Simulation summary

Within DFT (r2SCAN), the (100) face of TiNiSi-type MnCoGe is found to have a surface energy of 1.56 J/m².
Within r2SCAN+U and HSE06, FeP3O9 (space group Cc) (remark: signs depend on the cell's orientation) is found to have a piezoelectric strain coefficient (d11) of -0.2 pC/N, a piezoelectric strain coefficient (d12) of -0.3 pC/N, a piezoelectric strain coefficient (d13) of 0.0 pC/N, a piezoelectric strain coefficient (d15) of -0.3 pC/N, a piezoelectric strain coefficient (d24) of 0.4 pC/N and a piezoelectric strain coefficient (d26) of 0.0 pC/N.
LaPtSbO$_6$ (space group P312) was studied in DFT (r2SCAN), where its electronic permittivity equals 4.53, its ionic permittivity equals 8.72, its refractive index equals 2.13, its birefringence equals 0.212, its reflectance below the gap equals 0.130 and its electronic polarisability equals 16.2 Å³ per formula unit.
Within DFT (r2SCAN), TaPtCu (space group Ama2) is found to have a volume of 14.9 Å³ per atom.
SrPtO3 (space group Cmcm) was studied in DFT (r2SCAN), where its electron mass (along a) equals 0.90 m_e, its electron mass (along b) equals 1.4 m_e and its electron mass (along c) equals 10 m_e.
Within DFT (r2SCAN), ZnCO3 (space group Pnma) is found to have a vibrational free energy (50 K) of 102 meV/atom, a vibrational free energy (100 K) of 101 meV/atom, a vibrational free energy (200 K) of 93 meV/atom, a vibrational free energy (298 K) of 79 meV/atom, a vibrational free energy (600 K) of 5 meV/atom and a vibrational free energy (1000 K) of -143 meV/atom.
Within DFT (r2SCAN), zircon-type bismuth orthovanadate (under biaxial strain of +2.25% in the (001) plane) is found to have a volume of 14.8 Å³ per atom. As measured, unstrained BiVO4 (I41/amd) has a volume of 14.63 Å³/atom (diffraction).
Within DFT (r2SCAN), CaLa$_2$Zn$_4$Si$_4$ (space group Immm) is found to have a quadrupole coupling size (La) of 16.6 MHz and a highest NQR line (La) of 3.18 MHz.